Br6 K2 Sn1 (P4/mnc, #128) was studied in r²SCAN+rVV10 (remark: has imaginary modes; without LO-TO splitting), where its highest Γ-point phonon frequency equals 217 cm^-1. Ag3TlGa2S6 (I-4) was studied in r²SCAN, where its mean atomic volume equals 22.9 Å³ per atom. In experiments on In1 K1 P2 S7 (C2) at ambient pressure, the volume is 24.74 Å³/atom (diffraction). In1 K1 P2 S7 (C2, #5) (at 1 GPa) was studied in PET-OMat-S (machine-learned potential), where its mean atomic volume equals 25.2 Å³ per atom. Within r²SCAN+rVV10, Ni3 Pt1 Se8 (R-3m, #166) is found to have a ⟨q_Bader⟩(Ni) of 0.51 e, a ⟨q_Bader⟩(Pt) of 0.17 e and a ⟨q_Bader⟩(Se) of -0.21 e.